Computed values

r2SCAN meta-GGA gives tetragonal Ta$_2$Co$_2$Ir (space group P4/mbm) a logarithmic derivative of the magnetic moment with respect to volume of 2.23 and a bulk modulus −V(∂P/∂V) of 259 GPa.
r2SCAN meta-GGA predicts that rhombohedral CoNi (space group R$\bar{3}$m) has a logarithmic derivative of the magnetic moment with respect to volume of 0.68 and a bulk modulus −V(∂P/∂V) of 217 GPa.
r2SCAN meta-GGA predicts that monoclinic Co$_3$Sn$_4$ (space group C2/m) has a logarithmic derivative of the magnetic moment with respect to volume of 2.02 and a bulk modulus −V(∂P/∂V) of 97.4 GPa.
r2SCAN meta-GGA gives tetragonal Y$_2$Sc$_2$Si$_2$N (space group I4/mmm) a logarithmic derivative of the magnetic moment with respect to volume of 0.80 and a bulk modulus −V(∂P/∂V) of 100 GPa.
r2SCAN meta-GGA predicts that Fe5Pt (space group P4/mmm) has a logarithmic derivative of the magnetic moment with respect to volume of 0.48 and a bulk modulus −V(∂P/∂V) of 188 GPa.
r2SCAN+rVV10 predicts that ZrCl (space group P-3m1) has a logarithmic derivative of the magnetic moment with respect to volume of 0.20 and a bulk modulus −V(∂P/∂V) of 39.9 GPa.
r2SCAN meta-GGA predicts that orthorhombic Mn (space group Cmcm) has a logarithmic derivative of the magnetic moment with respect to volume of 0.65 and a bulk modulus −V(∂P/∂V) of 70.7 GPa. When Mn (I-43m) is measured, the bulk modulus is 131 GPa (powder, X-ray diffraction in a diamond anvil cell to 42 GPa).
r2SCAN meta-GGA gives tetragonal Y$_2$ScAu$_2$ (space group P4/mbm) a logarithmic derivative of the magnetic moment with respect to volume of 1.78 and a bulk modulus −V(∂P/∂V) of 83.3 GPa.
r2SCAN meta-GGA predicts that NiAs-type CrTe has a logarithmic derivative of the magnetic moment with respect to volume of 0.27 and a bulk modulus −V(∂P/∂V) of 65.2 GPa. Experimentally, it has a bulk modulus of 45.2 GPa.
r2SCAN meta-GGA gives tetragonal YTiCo$_2$ (space group P4/mmm) a logarithmic derivative of the magnetic moment with respect to volume of 1.63 and a bulk modulus −V(∂P/∂V) of 105 GPa.
r2SCAN meta-GGA predicts that tetragonal HfMnPt$_6$ (space group P4/mmm) has a logarithmic derivative of the magnetic moment with respect to volume of 0.40 and a bulk modulus −V(∂P/∂V) of 236 GPa.
r2SCAN meta-GGA predicts that rhombohedral Na(O$_2$)$_4$ (space group R$\bar{3}$m) has a logarithmic derivative of the magnetic moment with respect to volume of 0.14 and a bulk modulus −V(∂P/∂V) of 13.6 GPa.
r2SCAN meta-GGA gives monoclinic V$_3$Cr$_7$ (space group C2/m) a logarithmic derivative of the magnetic moment with respect to volume of 2.45 and a bulk modulus −V(∂P/∂V) of 117 GPa.
r2SCAN+rVV10 gives VTe2 (space group C2/m) a logarithmic derivative of the magnetic moment with respect to volume of 0.42 and a bulk modulus −V(∂P/∂V) of 31.2 GPa.
r2SCAN meta-GGA predicts that trigonal MoMn$_8$Ru$_3$ (space group P3m1) has a logarithmic derivative of the magnetic moment with respect to volume of 1.96 and a bulk modulus −V(∂P/∂V) of 135 GPa.
r2SCAN meta-GGA predicts that Fe7Zn (space group I4/mmm) has a logarithmic derivative of the magnetic moment with respect to volume of 0.57.